DFT results

Compound	Symmetry	System	observed	Theory	Remark	Result
Fe-Sn compound Fe₆Sn₂₃	Fm3̄m	-	-	r²SCAN	-	D(EF) 0.55 per eV per atom
Ba₃InSe₄Br	I4/mcm	V_{Se} center	-	HSE	-	(2+/0) CTL above the VBM 1.38 eV; (2+/0) CTL below the CBM 1.77 eV
Zr-Au compound ZrAu	P4/mmm	-	-	r²SCAN	-	interband ε2 at 3 eV 7.2; interband ε2 at 5 eV 8.3
La-In-Ga compound La₈In₃Ga	Cmc2₁	-	-	r²SCAN	-	electron occupation of the 5p subshell per indium atom 2.1; occupied In 5p band centre relative to EF -1.36 eV; electron occupation of the 4s subshell per gallium atom 1.2; occupied Ga 4s band centre relative to EF -5.90 eV; electron occupation of the 4p subshell per gallium atom 2.1; occupied Ga 4p band centre relative to EF -1.45 eV
amorphous Zr₀.₁₈₁₈Al₀.₁₈₁₈O₀.₆₃₆₄	-	H_{O} center, site-averaged	-	HSE	this method missed its lab check; a learned potential made the glass; only 3 of 6 sites gave a value	vertical CTL (0 → +1) vs. VBM 3.31 eV; vertical defect level below Ec, charge state 0 to +1 2.01 eV
Ba-La-In compound BaLa₅In₆	P2/m	-	-	r²SCAN	-	electron occupation of the 5s subshell per indium atom 1.3; occupied In 5s band centre relative to EF -5.28 eV; electron occupation of the 5p subshell per indium atom 2.1; occupied In 5p band centre relative to EF -1.44 eV
NbSiSb(001)	P4/nmm	sites: 1	-	RPA, on RPBE's structures	-	hydrogen adsorption energy in the random phase approximation 0.24 eV; E_ads^RPA(CO) -0.11 eV; RPA adsorption energy of H relative to that of CO 0.35 eV
MoO₃ (molybdic oxide)	Pc	-	MoO3 (orthorhombic alpha-MoO3, Pnma): smallest direct gap 3.2 eV (nanostructure, diffuse reflectance spectroscopy)	HSE	-	calculated minimum direct band gap 3.39 eV